DFT results

Crystal & Symmetry & System & Functional & Remark & Result & measured \\
\hline
Sr$_{3}$GeN$_{3}$ & R$\bar{3}$ & electron transport & r2SCAN+SOC & The undoped crystal's own electrons and holes change the coefficient by 10 μV/K or more up to 10¹⁹ per cm³ at 600 K and up to 10²⁰ at 900 K, and the second set's often at heavier doping and lower temperature too. Those values hang on the gap, and on giving electrons and holes the same relaxation time. r2SCAN usually makes a gap too narrow. HSE06 gives these bands a gap of 0.79 eV & highest power factor over relaxation time (300 K) 4.4 ×10¹⁰ W/(m K² s); highest power factor over relaxation time (600 K) 11 ×10¹⁰ W/(m K² s); highest power factor over relaxation time (900 K) 18 ×10¹⁰ W/(m K² s) & - \\
ordered Mg$_{0.2}$Cd$_{0.8}$O & I$\bar{4}$ & holes & r2SCAN+SOC & The undoped crystal's own electrons and holes change the coefficient by 10 μV/K or more up to 10¹⁸ per cm³ at 600 K and up to 10¹⁹ at 900 K, and the second set's often at heavier doping and lower temperature too. Those values, of which some even have their sign reversed, hang on the gap, and on giving electrons and holes the same relaxation time. r2SCAN usually makes a gap too narrow. HSE06 gives these bands a gap of 1.62 eV & Seebeck coefficient at 600 K (doping 1e+18 per cm³) 624 μV/K; Seebeck coefficient at 600 K (doping 1e+19 per cm³) 593 μV/K; Seebeck coefficient at 600 K (doping 1e+20 per cm³) 398 μV/K; Seebeck coefficient at 600 K (doping 1e+21 per cm³) 207 μV/K & - \\
UCaS$_{3}$ & Pnma & - & r2SCAN meta-GGA & - & calculated band gap 0.15 eV & - \\
PdNa$_{2}$H$_{6}$ & Fm$\bar{3}$m & - & r2SCAN+D3(BJ) & - & static permittivity 6.7 & - \\
Ni$_{7}$Ba$_{2}$F$_{18}$ & P$\bar{1}$ & - & r2SCAN+U & - & volume 12.3 Å³ per atom & volume = 12.29 Å³/atom (diffraction) \\
ScBaP$_{2}$O$_{8}$ & P$\bar{3}$m1 & neutral vacant oxygen site (3-fold site), cell size N$_{atoms}$ = 36 & HSE06 hybrid DFT & - & density of states within about 0.4 eV of the Fermi level 0.456 states/eV per atom & - \\
WRu2Al & Fm-3m & - & r2SCAN meta-GGA & - & volume 14.2 Å³ per atom & - \\
SrAu5 & P6/mmm & - & r2SCAN meta-GGA & - & mean on site force constant (Sr) 45 N/m; mean on site force constant (Au) 102 N/m & - \\
Sn$_{4}$C & Cmcm & - & r2SCAN meta-GGA & - & largest atomic moment 0.19 μB; magnetisation 0.00 T; size of the spin polarisation at Fermi level 0.00 %; lead of parallel spins over the best other order -6 meV per magnetic atom & - \\
K3AsS4 & Pnma & (010) surface, ending in K over S, from the bulk band edges & r2SCAN+rVV10 & - & surface ionization energy 4.23 eV & - \\
manganese monogermanide (MnGe) & P6/mmm & - & r2SCAN+SOC & - & spin magnetisation 0.85 T & MnGe (cubic B20 (FeSi type), P213): saturation moment per atom = 1 μB (ceramic, high-field magnetisation) \\
Sn$_{2}$PbSe$_{3}$ & Immm & - & r2SCANh & - & volume 28.2 Å³ per atom & - \\
CdGaAlS4 & I-4 & - & HSE06 hybrid DFT & - & calculated band gap 3.62 eV & - \\
RhCo$_{7}$Sc$_{8}$ & Pm$\bar{3}$m & - & DFT-LDA & - & volume 14.2 Å³ per atom & - \\
Eu2PdAuIn4 & Amm2 & - & r2SCAN meta-GGA & - & mean Bader basin volume (Eu) 21.2 Å³; mean Bader basin volume (Pd) 23.9 Å³; mean Bader basin volume (Au) 27.1 Å³; mean Bader basin volume (In) 24.9 Å³ & - \\
AlGaAu$_{2}$Sr & P4/nmm & - & r2SCAN meta-GGA & - & nearest neighbours (Au–Al) 2.61 Å; nearest neighbours (Au–Ga) 2.61 Å; nearest neighbours (Sr–Ga) 3.41 Å & - \\
BaSrS2O8 & R-3 & same cell size and shape as BaSrSe2O8 & HSE06 hybrid DFT & - & calculated band gap 7.34 eV & - \\
RhNb(001) surface & Pmma & Rh-terminated, with 2 Nb beneath & r2SCAN meta-GGA & - & outer atoms move out from slab middle (Rh) -0.17 Å & - \\
gamma-Si3N4 & Fd-3m & - & r2SCAN meta-GGA & - & static permittivity 12.0 & Si3N4 (amorphous): static permittivity = 7.5 \\
Al$_{10}$WTi & P312 & (0001)-plane biaxial strain: +0.5% & HSE06 hybrid DFT & - & density of states within about 0.4 eV of the Fermi level 0.274 states/eV per atom; spin polarisation near the Fermi level -37.79 % & - \\
ThLiKS$_{3}$ & Cmcm & - & r2SCAN+rVV10 & - & quadrupole coupling size (Li) 0.052 MHz; highest NQR line (Li) 0.028 MHz; field gradient Vzz (Th) 19.2 ×10²¹ V/m²; field gradient's asymmetry (Th) 0.96; quadrupole coupling size (Th) 1440 MHz; highest NQR line (Th) 384 MHz & - \\
Ru$_{3}$WTa$_{6}$ & P2$_{1}$/m & - & r2SCAN meta-GGA & - & resistivity times mean free path along worst axis 23.9 ×10⁻¹⁶ Ω m² & - \\
Lu/Sr-doped HfO$_{2}$ glass (9 cation % Lu and 6 cation % Sr) & - & - & r2SCAN+rVV10 & a learned potential made the glass & Cahill-Pohl minimum thermal conductivity at 300 K 0.87 W/(m K); Cahill-Pohl minimum thermal conductivity at high temperature 0.96 W/(m K); longitudinal speed of sound 4.65 km/s; transverse speed of sound 2.40 km/s & - \\
Mn$_{2}$MoC & Pnma & double counting: fixed, bands: r2scan, kelvin: 600 & r2SCAN+DMFT at 600 K with a fixed double counting & - & magnetic ions' share of the states at the poorer edge of the gap by DMFT, taken as 0 if there is no gap or a wide band sets it 0.00 % & - \\